Simulation summary

Formula & Symmetry & System & Method & Result & measured \\
\hline
Co5Ga4Ge3 & R-3m & - & r2SCAN meta-GGA & net magnetic moment 0.00 μB/atom & - \\
Zr$_2$Sb & I4/mmm & - & DFT (PBE) & shear modulus 32 GPa; Young's modulus 86 GPa & - \\
KAlSiO$_4$ & I$\bar{4}$ & - & HSE06 hybrid DFT & calculated band gap 6.49 eV & - \\
ZnLu$_2$S$_4$ & Fd$\bar{3}$m & - & DFT (PBE) & hole mass (harmonic mean over directions) 0.440 m_e & - \\
Al$_3$In & I4/mmm & - & r2SCAN meta-GGA & density 4.412 g/cm³; mean distance to the nearest neighbour 2.934 Å; lattice constant a 4.149 Å; lattice constant c 8.560 Å; mean distance from In to its 12 nearest neighbours 2.965 Å; mean distance from Al to its 12 nearest neighbours 2.965 Å & - \\
LiSn & P2/m & - & PBEsol, at 300 K with vibrations & volume at 300 K with vibrations by PBEsol 20.53 Å³ per atom & volume = 20.53 Å³/atom (diffraction) \\
TiGeO$_4$ & Cmmm & temperature: 300, grain: 20 & Boltzmann equation in r2SCAN & mean lattice thermal conductivity at 300 K by the Boltzmann equation in r2SCAN 19.43 W/(m K); lattice thermal conductivity in its worst direction at 300 K by the Boltzmann equation in r2SCAN 12.87 W/(m K); ratio of the best direction's lattice thermal conductivity to the worst's at 300 K by the Boltzmann equation in r2SCAN 2.28; mean width of the phonons, as a share of their frequency, at 300 K by the Boltzmann equation in r2SCAN 2.3 %; share of the lattice thermal conductivity that is tunnelling between modes at 300 K by the Boltzmann equation in r2SCAN 2 %; lattice thermal conductivity in r2SCAN at 300 K in grains of 20 nm 8.6 W/(m K) & - \\
Nb$_2$MnB$_2$ & P4/mbm & - & r2SCAN meta-GGA & density 7.57 g/cm³; energy above competing phases 45 meV/atom; cohesive energy 6.33 eV/atom; states at Fermi level 0.60 per eV per atom & - \\
BaZrO$_3$ & R$\bar{3}$c & - & DFT-LDA & density 6.46 g/cm³ & BaZrO3 (cubic, Pm-3m): density = 6.26 g/cm³ (theoretical density) \\
rocksalt SrSe & - & - & PET-OMat-S (machine-learned potential) & volume 31.3 Å³/atom & volume = 30.23 Å³/atom (diffraction) \\
SrB4O7 & Fmm2 & - & r2SCAN meta-GGA & formation energy -2.75 eV/atom & SrB4O7 (orthorhombic, Pmn21): formation enthalpy = -2.8783 eV/atom (298 K) \\
Sn$_3$GeO$_8$ & Immm & - & DFT (PBEsol) & lattice constant a 6.263 Å; lattice constant b 6.631 Å; lattice constant c 6.645 Å & - \\